{"compound": "CuRu3", "space_group": "P-6m2", "method": "PBEsol", "electrical resistivity at 300 K [micro-ohm cm]": 9.6}
{"compound": "B1 HfC", "system": "+1.5% uniaxial strain along [001]", "experiment": "unstrained HfC (Fm-3m): resistivity = 40 μΩ cm (ceramic)", "method": "PBEsol", "electrical resistivity at 300 K [micro-ohm cm]": 14.2}
{"compound": "Pd3ScH", "space_group": "Pm-3m", "method": "r²SCAN", "electrical resistivity at 300 K [micro-ohm cm]": 29.8}
{"compound": "B2 RuAl", "space_group": "Pm-3m", "experiment": "resistivity = 14.3 μΩ cm (polycrystal, 300 K, van der Pauw)", "method": "PBEsol", "electrical resistivity at 300 K [micro-ohm cm]": 6.7}
{"compound": "Mo3P2S2", "space_group": "R3m", "method": "r²SCAN", "electrical resistivity at 300 K [micro-ohm cm]": 30.5}
{"compound": "B2 ZrRu", "space_group": "Pm-3m", "method": "r²SCAN", "electrical resistivity at 300 K [micro-ohm cm]": 6.3}
{"compound": "RhRbP", "space_group": "P4/nmm", "method": "PBEsol", "electrical resistivity at 300 K [micro-ohm cm]": 28.4}
{"compound": "AuHf2", "space_group": "I4/mmm", "system": "+2.4% biaxial strain in the (001) plane, other dimensions held", "method": "PBEsol", "electrical resistivity at 300 K [micro-ohm cm]": 38.3}
{"compound": "In3ZnBa", "space_group": "I4mm", "method": "r²SCAN", "electrical resistivity at 300 K [micro-ohm cm]": 19.8}
{"compound": "Rh2KAs2", "space_group": "I4/mmm", "method": "r²SCAN", "electrical resistivity at 300 K [micro-ohm cm]": 23.9}
{"compound": "VW2N3", "space_group": "P-6m2", "system": "on the lattice of Nb2VN3", "method": "PBEsol", "remark": "doubtful", "electrical resistivity at 300 K [micro-ohm cm]": 23.7}
{"compound": "rock-salt SnAs", "space_group": "Fm-3m", "system": "+2% uniaxial strain along [001]", "experiment": "unstrained SnAs (Fm-3m): resistivity = 50 μΩ cm (298 K)", "method": "PBEsol", "electrical resistivity at 300 K [micro-ohm cm]": 8.7}
{"compound": "W2TaN3", "space_group": "P-62m", "method": "PBEsol", "electrical resistivity at 300 K [micro-ohm cm]": 21.2}
{"compound": "fluorite-type Al2Pt", "method": "PBEsol", "electrical resistivity at 300 K [micro-ohm cm]": 6.8}
{"compound": "Al3Cu2", "space_group": "P-3m1", "method": "r²SCAN", "electrical resistivity at 300 K [micro-ohm cm]": 6.6}
{"compound": "Ru2Pt", "space_group": "P-3m1", "method": "PBEsol", "electrical resistivity at 300 K [micro-ohm cm]": 9.4}
{"compound": "fluorite-type In2Au", "system": "+2% uniaxial strain along [110]", "experiment": "unstrained In2Au (Fm-3m): resistivity = 8 μΩ cm (295 K, quoted from Jan et al.)", "method": "r²SCAN", "electrical resistivity at 300 K [micro-ohm cm]": 8.1}
{"compound": "NbHfC2", "space_group": "R-3m", "method": "PBEsol", "electrical resistivity at 300 K [micro-ohm cm]": 18.4}
{"compound": "ScSe", "space_group": "P63/mmc", "method": "PBEsol", "electrical resistivity at 300 K [micro-ohm cm]": 35.0}
{"compound": "B2 CaPd", "method": "r²SCAN", "remark": "doubtful", "electrical resistivity at 300 K [micro-ohm cm]": 6.9}
{"compound": "delta′-NbN", "space_group": "P63/mmc", "system": "+1% biaxial strain in the (0001) plane", "experiment": "unstrained NbN (phase not stated): resistivity = 78 μΩ cm", "method": "r²SCAN", "electrical resistivity at 300 K [micro-ohm cm]": 18.4}
{"compound": "Pt5Ca", "space_group": "P6/mmm", "method": "PBEsol", "remark": "doubtful", "electrical resistivity at 300 K [micro-ohm cm]": 16.2}
{"compound": "Pd2LiH", "space_group": "I4/mmm", "method": "PBEsol", "electrical resistivity at 300 K [micro-ohm cm]": 4.3}
{"compound": "HfNbN2", "space_group": "P-6m2", "method": "PBEsol", "remark": "doubtful", "electrical resistivity at 300 K [micro-ohm cm]": 31.8}
{"compound": "AlCuIr", "space_group": "P3m1", "method": "r²SCAN", "electrical resistivity at 300 K [micro-ohm cm]": 17.0}
{"compound": "TiZrN2", "space_group": "P-6m2", "method": "PBEsol", "electrical resistivity at 300 K [micro-ohm cm]": 15.7}
{"compound": "AlB2-type YB2", "experiment": "resistivity = 39 μΩ cm (298 K)", "method": "r²SCAN", "electrical resistivity at 300 K [micro-ohm cm]": 14.6}
{"compound": "FeB-type YPt", "space_group": "Pnma", "method": "PBEsol", "electrical resistivity at 300 K [micro-ohm cm]": 20.9}
{"compound": "LaAl2Ge2", "space_group": "P-3m1", "method": "PBEsol", "electrical resistivity at 300 K [micro-ohm cm]": 21.7}
{"compound": "NbZrCN", "space_group": "P3m1", "system": "on the lattice of VNbCN", "method": "PBEsol", "electrical resistivity at 300 K [micro-ohm cm]": 11.1}
{"compound": "ZnCu", "space_group": "Pmma", "system": "on the lattice of AlCu", "experiment": "unstrained ZnCu (Pm-3m): resistivity = 5 μΩ cm", "method": "PBEsol", "electrical resistivity at 300 K [micro-ohm cm]": 4.3}
{"compound": "In2Cd2ScLa", "space_group": "P3m1", "method": "PBEsol", "electrical resistivity at 300 K [micro-ohm cm]": 34.0}